When BaCd11 (BaCd11 type, I41/amd, Z = 4, X-ray diffraction) is measured, the cell volume is 1118 Å³. When Rb3AuO (Pm-3m, 5 atoms per cell, diffraction) is measured, the cell volume is 166.5 Å³. Researchers measured LiV2O4 (cubic spinel, Fd-3m, Z = 8, diffraction) and found that its cell volume is 559.5 Å³. When Bi2PdO4 (I4cm, 28 atoms per cell, diffraction) is measured, the cell volume is 439.4 Å³. When KPH2O4 (I-4, Z = 8, diffraction) is measured, the cell volume is 844.3 Å³. Researchers measured NaVTeO5 (P21/c, 32 atoms per cell, 293 K, diffraction) and found that its cell volume is 444.6 Å³. Researchers measured BiH12C3S3N6Cl3 (Cc, Z = 4, 301 K, diffraction) and found that its cell volume is 1568 Å³. When Al3Sc (L12, Pm-3m, Z = 1) is measured, the cell volume is 69.22 Å³. When CoMnVAl (F-43m, Z = 4, powder, room-temperature XRD refinement) is measured, the cell volume is 195.6 Å³. When Al2Th (AlB2 type, P6/mmm, 3 atoms per cell, X-ray powder diffraction) is measured, the cell volume is 69.59 Å³. Researchers measured Cd3P2 (D5_9, P42/nmc, Z = 8) and found that its cell volume is 938 Å³. When Fe3B7IO13 (F-43c, Z = 8, diffraction) is measured, the cell volume is 1829 Å³.